HSE06 gives rock-salt SrTe [Fm-3m] a net moment of 0.00 μB/atom. r2SCAN predicts that CaHg2 [P6/mmm] has a volume of 25.1 Å³/atom. r2SCAN gives SnFe₂MnS₆ [P3̄m1] a density of 3.70 g/cm³ and a cohesive energy of 3.98 eV/atom. r2SCAN gives Sr₂P₂Se₆ [P2₁/c] a net moment of 0.00 μB/atom. Experimentally, Ag2Se (P212121) has a band gap of 0.08 eV (293 K). r2SCAN predicts that Ag₂Se [Cmcm] has a calculated band gap of 0.00 eV. r2SCAN gives CrSbO3 [R-3] a largest atomic moment of 2.36 μB, a magnetisation of 0.00 T and a lead of parallel spins over the best other order of -63 meV per magnetic atom. HSE06 predicts that GaCuGe₂P₄ [I4̄2m] has a calculated least direct gap of 0.94 eV and a density of 4.29 g/cm³. HSEsol gives PbCs₂F₆ [P3̄m1] a calculated band gap of 6.02 eV. r2SCAN predicts that TlSe-type InTlS₂ [I4/mcm] has a hole mass in the heaviest direction of 2.18 mₑ, a holes' distance to the next band at their edge of 0.99 eV, an electrons' least distance to the next band, among the states near their edge of 1.81 eV and a holes' least distance to the next band, among the states near their edge of 0.91 eV. Experimentally, FeTi (Pm-3m) has a formation enthalpy of -45 kJ/mol (298 K, solution calorimetry in liquid Al). PBE predicts that FeTi [Cmmm] has an energy of formation of -0.35 eV/atom. r2SCAN predicts that V₂Sr₇H₂O₉ [Immm] has a largest atomic moment of 1.25 μB, a magnetisation of 0.00 T and a lead of parallel spins over the best other order of -111 meV per magnetic atom. HSE06+D3 gives InBiSe₃ [P2₁/m] a volume of 25.7 Å³/atom.